compound	space group	system	functional	remark	result	experiment
Heusler Ni2HfGa	-	-	optB86b-vdW	-	volume 13.8 Å³/atom	volume 13.81 Å³/atom (diffraction)
P-3m1 ZrS2(0001) on Fm-3m CeO2(111)	-	-	r²SCAN+rVV10 with HSE06 band edges	-	valence offset (film less substrate) -0.219 eV; conduction offset (film less substrate) -2.03 eV	-
Sc2TeSe3	P1	-4.5% biaxial strain in the (010) plane, other dimensions held	PET-OMat-S (machine-learned potential)	-	lowest optical phonon at the zone centre (negative if imaginary) 34.94 cm⁻¹	-
Sb1 V5	Cmmm	-	r²SCAN	-	elastic constant (C11) 267 GPa; elastic constant (C12) 97.8 GPa; elastic constant (C13) 103 GPa; elastic constant (C22) 249 GPa; elastic constant (C23) 97.4 GPa; elastic constant (C33) 229 GPa	-
F11 Pr1 Zr2	Ibam	-	r²SCAN	-	bulk modulus 88 GPa	-
CoNi3Ga4Ge4	I-42m	-	GGA-PBEsol	-	longitudinal speed of sound in a polycrystal 5.062 km/s; transverse speed of sound in a polycrystal 2.753 km/s; elastic Debye temperature 377.3 K	-
ordered Rb0.5Na0.5SbO2	C2	-	r²SCAN shifted to the HSE06 gap	-	refractive index at 589 nm (along b) 1.84; refractive index at 589 nm (nearly perpendicular to the bc plane) 1.89; refractive index at 589 nm (at 7° from c) 1.99	-
La2MgNiO6	R-3	Er on La's site	r²SCAN with HSE06 band edges	further charges may be stable; 4f levels left out	transition level above valence band (+2/0) 0.28 eV; transition level below conduction band (+2/0) 2.40 eV	-
film of cubic ScPt3 (100) on orthorhombic GeS (100)	-	-	r²SCAN+rVV10	this method failed a lab check: work of separation	work of separation 1.74 J/m²	-
P1 Pt1 S2 Y4	P2/m	-	r²SCAN	-	elastic constant (C44) 62.1 GPa; elastic constant (C55) 50.1 GPa; elastic constant (C66) 49.9 GPa; elastic constant (C15) -13.4 GPa; elastic constant (C25) 15.7 GPa; elastic constant (C35) 0.7 GPa	-
Ba1 Pb3 S2 Se4 Sr2	C2	-	r²SCAN	-	volume 30.3 Å³/atom	-
Mg1 Na6 S4	P6_3mc	sulfur interstitial (S(i))	r²SCAN with HSE06 band edges	-	zero phonon line (hole capture at charge -1) 2.52 eV; relaxation energy (hole capture at charge -1) 1.80 eV	-
Ru2 Th1	Fd-3m	-	r²SCAN	-	vibrational free energy (50 K) 19 meV/atom; vibrational free energy (100 K) 12 meV/atom; vibrational free energy (200 K) -17 meV/atom; vibrational free energy (298 K) -57 meV/atom; vibrational free energy (600 K) -225 meV/atom; vibrational free energy (1000 K) -508 meV/atom	-
YTiNbIr2	I-4m2	-	PET-OMAD-S (machine-learned potential)	-	bulk modulus 159 GPa	-
Hg1 I6 In2 U1	P1	-	r²SCAN+U	-	electron density of states mass 13 m_e; effective density of conduction states at 300 K 1.2e+21 per cm³; distance to the next conduction band of its spin 0.25 eV; hole mass 1.6 m_e; hole density of states mass 2.6 m_e; effective density of valence states at 300 K 1e+20 per cm³	-
F1 I2 Y1	Immm	-	r²SCAN+rVV10	-	electron mass within layers 0.53 m_e; electron density of states mass 1.1 m_e; effective density of conduction states at 300 K 2.9e+19 per cm³; distance to the next conduction band 1.53 eV; hole mass 1.2 m_e; hole mass within layers 0.89 m_e	-
a-Ge8S68Sb24	-	-	r²SCAN with HSE06's shift	a learned potential made the glass	refractive index at 1550 nm 2.508	-
Mn1 Pt3	I4/mmm	-	GGA-PBEsol	-	resistivity at 300 K (a) 16 μΩ cm; resistivity at 300 K (c) 140 μΩ cm	-
La1 Ni9 Y2	R-3m	-	r²SCAN	-	site moments (La) -0.05 μB; site moments (Y) -0.05 μB	-
P-6c2 BaTiSi3O9(0001) on Fm-3m K2O(111)	-	-	r²SCAN+rVV10	-	work of separation 0.857 J/m²; shortest distance across 1.59 Å; interface dipole 2.18 eV	-
Ir5 Si1 Ti2	Pbam	-	r²SCAN	-	plasma frequency 2.75 eV; rms Fermi velocity 4.09 ×10⁵ m/s; resistivity times mean free path 27.4 ×10⁻¹⁶ Ω m²; lowest plasma frequency 2.13 eV; highest plasma frequency 3.54 eV; resistivity times mean free path along best axis 16.8 ×10⁻¹⁶ Ω m²	-
C8H6N2O2Te4	P-1	at p = 1.5 GPa	HISS	doubtful	calculated band gap 0.24 eV	-
Cu1 S3 Sr1 Y1	Cmcm	-	r²SCAN	elastically unstable	elastic constant (C11) 142 GPa; elastic constant (C12) 38.4 GPa; elastic constant (C13) 25.8 GPa; elastic constant (C22) 91.5 GPa; elastic constant (C23) 33.4 GPa; elastic constant (C33) 115 GPa	-
Cl6 Hg1 Pu1 Tl2	R3	-	r²SCAN+rVV10 shifted to the HSE06 gap	-	refractive index at 589 nm (across c) 2.00; refractive index at 589 nm (along c) 2.17	-